Computed values

With PBEsol+DMFT at 600 K with a fixed double counting, paramagnetic, we obtain for L10 NiPt in P4/mmm (double counting: fixed, bands: pbesol, kelvin: 600) a paramagnetic DMFT band gap of 0.0 eV, an effective mass enhancement from dynamical mean-field theory of 1.55, a DMFT Sommerfeld coefficient C_el/T per formula unit of 13.7 mJ/(mol K²), a maximum persistent local moment μ_loc (one Cartesian component, paramagnetic DMFT) of 0.31 Bohr magnetons and a largest equal-time local moment along one axis in DMFT of 1.07 Bohr magnetons. As measured, Pt0.5Ni0.5 (alloy, disordered fcc, Fm-3m) has a band gap of 0 eV (a metal, no gap) and a Sommerfeld coefficient of 12.81 mJ/(mol K²) (polycrystal, disordered, low-temperature specific heat).
Calculations on NiSi (nickel monosilicide) in C2/m (double counting: fixed, bands: r2scan, kelvin: 600) with r2SCAN+DMFT at 600 K with a fixed double counting, paramagnetic yield a paramagnetic DMFT band gap of 0.0 eV, an effective mass enhancement from dynamical mean-field theory of 1.12, a DMFT Sommerfeld coefficient C_el/T per formula unit of 1.3 mJ/(mol K²), a maximum persistent local moment μ_loc (one Cartesian component, paramagnetic DMFT) of 0.03 Bohr magnetons and a largest equal-time local moment along one axis in DMFT of 0.94 Bohr magnetons. Experiment gives NiSi (Pnma) a band gap of 0 eV (a metal, no gap) and a Sommerfeld coefficient of 1.73 mJ/(mol K²).
Calculations on Rh (rhodium metal) with PBEsol+DMFT at 600 K with a fixed double counting, paramagnetic yield a paramagnetic DMFT band gap of 0.0 eV, an effective mass enhancement from dynamical mean-field theory of 1.21, a DMFT Sommerfeld coefficient C_el/T per formula unit of 3.7 mJ/(mol K²), an instantaneous local moment (DFT+DMFT) of 1.325 Bohr magnetons and a DMFT persistent local moment of 0.12 Bohr magnetons. In the lab, Rh (Fm-3m) shows a band gap of 0 eV (a metal, no gap) and a Sommerfeld coefficient of 4.9 mJ/(mol K²) (from 1.2 to 2.0 K data).
Calculations on B31 manganese phosphide (double counting: fixed, bands: pbesol, kelvin: 600) with PBEsol+DMFT at 600 K with a fixed double counting, paramagnetic yield a paramagnetic DMFT band gap of 0.0 eV, an effective mass enhancement from dynamical mean-field theory of 2.60, a DMFT Sommerfeld coefficient C_el/T per formula unit of 12.7 mJ/(mol K²), a maximum persistent local moment μ_loc (one Cartesian component, paramagnetic DMFT) of 1.20 Bohr magnetons and a largest equal-time local moment along one axis in DMFT of 2.21 Bohr magnetons. In the lab, MnP (Pnma) shows a band gap of 0 eV (a metal, no gap) and a Sommerfeld coefficient of 8.3 mJ/(mol K²) (roughly).